Calculated properties

monoclinic V2O3; G0W0 from HSE06; G0W0/HSE06 lowest spin-allowed direct bandgap: 2.32 eV; CBM spin splitting ΔE_CBM (G₀W₀/HSE06): 0.00 eV; G₀W₀(HSE06) fundamental gap: 2.25 eV; VBM spin splitting (G0W0, HSE06 starting point): 0.00 eV; vs measured: band gap 0.75 eV (monoclinic, antiferromagnetic insulator, single crystal, optical conductivity)